Computed values

B1 NaCl; GGA-PBEsol; lattice constant a 5.606 Å; vs measured: a = 5.64 Å
rock-salt LaP (Fm-3m); revPBE; lattice constant a 6.088 Å; vs measured: a = 6.035 Å (B1)
Ru3Ni (Pmm2), -0.75% equibiaxial strain in (001); r2SCAN meta-GGA; lattice constant a 2.674 Å; lattice constant b 4.149 Å; lattice constant c 4.605 Å; density 11.76 g/cm³; mean distance to the nearest neighbour 2.569 Å; shortest distance from Ni to its first shell of neighbours 2.551 Å
PtNi5GeSi5 (Pm); r2SCAN meta-GGA; lattice constant a 5.648 Å; lattice constant b 3.324 Å; lattice constant c 7.810 Å
ZrPt2S2Se4 (Cm), Sb_S (next to 1 Pt and 2 Zr), x_Sb = 8.33%; r2SCAN+D3(BJ); lattice constant a 18.45 Å; lattice constant b 3.683 Å; lattice constant c 5.814 Å; mean distance from the doped site to its 3 nearest neighbours 2.929 Å; change in volume per atom 0.387 %
SnGeSi2O8 (P2/m); r2SCAN meta-GGA; lattice constant a 4.376 Å; lattice constant b 2.856 Å; lattice constant c 8.808 Å
TiZrTaSe6 (P3m1), +3% equibiaxial strain in (0001); r2SCAN+rVV10; lattice constant a 3.718 Å; lattice constant c 18.20 Å; density 6.050 g/cm³; mean distance to the nearest neighbour 2.635 Å; shortest distance from Ta to its first shell of neighbours 2.638 Å; longest distance from Ta to its first shell of neighbours 2.639 Å
Mn3B4 (Immm); r2SCAN+D4; lattice constant a 2.936 Å; lattice constant b 2.988 Å; lattice constant c 12.835 Å; vs measured: a = 2.96, b = 3.032, c = 12.86 Å (diffraction, on the paper's own axes)
TiV3Te8 (R-3m), spins parallel; rVV10; lattice constant a 7.439 Å; lattice constant c 20.63 Å; density 6.153 g/cm³; mean distance to the nearest neighbour 2.754 Å
Ca3TeO6 (P21/c), P_O (site 2 of 3), on 1 of 24 sublattice sites; HSE06 hybrid DFT; lattice constant a 5.638 Å; lattice constant b 5.927 Å; lattice constant c 9.805 Å; mean distance from the doped site to its nearest neighbour 2.334 Å; change in volume per atom 3.858 %
LiN3 (C2/m); PBE+D3; lattice constant a 5.552 Å; lattice constant b 3.295 Å; lattice constant c 4.925 Å; cell angle β 106.30 degrees; vs measured: a = 5.627, b = 3.319, c = 4.979 Å (on the paper's own axes)
Cu3PS4 (Pmn21), +0.8% biaxial strain in the (001) plane; r2SCAN meta-GGA; lattice constant a 7.279 Å; lattice constant b 6.341 Å; lattice constant c 6.011 Å; density 4.188 g/cm³; mean distance to the nearest neighbour 2.160 Å; shortest distance from S to its first shell of neighbours 2.085 Å; vs measured: Cu3PS4 (Pmn21): a = 7.282, b = 6.339, c = 6.075 Å (diffraction, on the paper's own axes)